rutile-type RuO2, +3% biaxial strain in (001), no Poisson relaxation; DFT (PBEsol); near-Fermi-level density of states (DOS, window half-width ≈ 0.2 eV): 0.658 states/eV per atom; Drude ħω_p (rms average over x, y and z): 3.489 eV; unscreened plasma energy in the basal plane: 3.473 eV; c-axis Drude plasma frequency: 3.522 eV; bulk resistivity × MFP, directional mean: 11.85 10⁻¹⁶ Ω m²; basal-plane resistivity scaling figure of merit (ρ_0λ): 12.21 10⁻¹⁶ Ω m² [measured: RuO2 (P42/mnm): plasma energy = 3.16 eV (in the basal plane, for light polarised along a, at 10 K and at room temperature, from optical reflectivity, on a single crystal); unstrained RuO2 (P42/mnm): plasma energy = 5.22 eV (Drude term of Drude-Lorentz fit, bulk)]
CrB-type NbB, strained +1.12% in shear between [010] and [001]; DFT-LDA; near-Fermi-level density of states (DOS, window half-width ≈ 0.2 eV): 0.237 states/eV per atom; mean magnitude of the group velocity on the Fermi surface: 5.896 10⁵ m/s
Nb2TaTi in P4mm; LDA (VWN); near-Fermi-level density of states (DOS, window half-width ≈ 0.2 eV): 1.634 states/eV per atom; mean magnitude of the group velocity on the Fermi surface: 3.834 10⁵ m/s
MoTaN in R3m; r2SCAN meta-GGA; near-Fermi-level density of states (DOS, window half-width ≈ 0.2 eV): 0.583 states/eV per atom; mean magnitude of the group velocity on the Fermi surface: 3.695 10⁵ m/s; Voigt–Reuss–Hill shear modulus: 56.84 GPa; VRH Young's modulus: 160.4 GPa; C11: 385.5 GPa; C12: 263.5 GPa
Be in P6_3/mmc, 3 GPa; DFT-LDA; near-Fermi-level density of states (DOS, window half-width ≈ 0.2 eV): 0.049 states/eV per atom
In2ScP2As in P-6m2, 4.5 GPa; r2SCAN meta-GGA; near-Fermi-level density of states (DOS, window half-width ≈ 0.2 eV): 0.152 states/eV per atom
half-Heusler MnIrSb, ε = +2.4% along [001], all other strain components zero; DFT (PBEsol); near-Fermi-level density of states (DOS, window half-width ≈ 0.2 eV): 0.483 states/eV per atom; mean magnitude of the group velocity on the Fermi surface: 4.083 10⁵ m/s; spin polarisation in the vicinity of the Fermi level: 51.05 %; maximum site-projected spin moment: 3.264 Bohr magnetons; energy relative to the unstrained structure: 6.631 meV/atom; uniaxial stress (tension positive): 4.684 GPa
α-Ti, 9 GPa; DFT (PBEsol); near-Fermi-level density of states (DOS, window half-width ≈ 0.2 eV): 0.999 states/eV per atom; mean magnitude of the group velocity on the Fermi surface: 2.678 10⁵ m/s; Drude ħω_p (rms average over x, y and z): 4.167 eV; unscreened plasma energy in the basal plane: 4.111 eV; c-axis Drude plasma frequency: 4.277 eV; bulk resistivity × MFP, directional mean: 10.81 10⁻¹⁶ Ω m² [measured: Ti (P63/mmc) at ambient pressure: plasma energy = 2.52 eV (Drude fit by eye to infrared optical constants)]
hexagonal close-packed Zn, (11-20) biaxial strain, ε = +4.5%; r2SCAN meta-GGA; near-Fermi-level density of states (DOS, window half-width ≈ 0.2 eV): 0.214 states/eV per atom; mean magnitude of the group velocity on the Fermi surface: 13.57 10⁵ m/s; Drude ħω_p (rms average over x, y and z): 8.837 eV; bulk resistivity × MFP, directional mean: 9.771 10⁻¹⁶ Ω m²; energy relative to the unstrained structure: 31.17 meV/atom; average of the two in-plane principal stresses (tension taken as positive): 6.556 GPa [measured: unstrained Zn (P63/mmc): plasma energy = 10.01 eV]
Ga2CoRu in P4/mmm; SCAN; near-Fermi-level density of states (DOS, window half-width ≈ 0.2 eV): 0.478 states/eV per atom; mean magnitude of the group velocity on the Fermi surface: 4.309 10⁵ m/s
TaVN in P3m1; DFT-LDA; near-Fermi-level density of states (DOS, window half-width ≈ 0.2 eV): 0.451 states/eV per atom; mean magnitude of the group velocity on the Fermi surface: 4.810 10⁵ m/s
hcp Y in P6_3/mmc; r2SCAN meta-GGA; near-Fermi-level density of states (DOS, window half-width ≈ 0.2 eV): 1.874 states/eV per atom; mean magnitude of the group velocity on the Fermi surface: 2.804 10⁵ m/s